Computed values

CuInS$_{4}$Ti (P4$_{1}$22); r2SCAN+rVV10; cell volume per atom: 19.2 Å3/atom
Ta5V5Cu2 (Pmma), 2 + 2 superlattice; r2SCAN meta-GGA; cell volume per atom: 15.1 Å3/atom
TlSe-type In$_{0.5}$Ga$_{0.5}$Te (I4/mcm); DFT-LDA; cell volume per atom: 28.1 Å3/atom
CoSnTh (P-62m); r2SCAN meta-GGA; cell volume per atom: 21.0 Å3/atom
Bi$_{2}$InSr (C2/m); HSE06 hybrid DFT; cell volume per atom: 31.1 Å3/atom
NH$_{4}$CuPO$_{4}$·H$_{2}$O (P2$_{1}$/c); r2SCAN+rVV10; cell volume per atom: 8.4 Å3/atom [observed: CuPH6NO5 (Pmn21): volume 8.38 Å³/atom (diffraction)]
La5Mg4Zn4 (I4/m); r2SCAN meta-GGA; cell volume per atom: 26.4 Å3/atom
BMg$_{2}$O$_{5}$V (Pbam); r2SCAN+U; cell volume per atom: 9.5 Å3/atom
Au$_{3}$C$_{3}$La (P3m1); r2SCAN meta-GGA; cell volume per atom: 17.9 Å3/atom
O$_{3}$Te (R-3c); DFT (PBEsol); cell volume per atom: 11.7 Å3/atom [observed: volume 11.27 Å³/atom (diffraction)]
9R-BaRuO3 (R-3m); r2SCAN meta-GGA; cell volume per atom: 13.8 Å3/atom [observed: volume 13.78 Å³/atom (diffraction)]
AsBiGa$_{2}$ (R3m); OFR2; cell volume per atom: 26.6 Å3/atom
CaAg2Zn2 (I4/mmm); r2SCAN meta-GGA; cell volume per atom: 20.0 Å3/atom
LaIr2O6 (P-31m); r2SCAN meta-GGA; cell volume per atom: 13.6 Å3/atom
NiS (P4$_{2}$/m); r2SCAN meta-GGA; cell volume per atom: 14.4 Å3/atom [observed: NiS (R3m): volume 14.02 Å³/atom (diffraction)]
AlBa$_{2}$Pd$_{2}$ (R-3m); r2SCAN+rVV10; cell volume per atom: 31.9 Å3/atom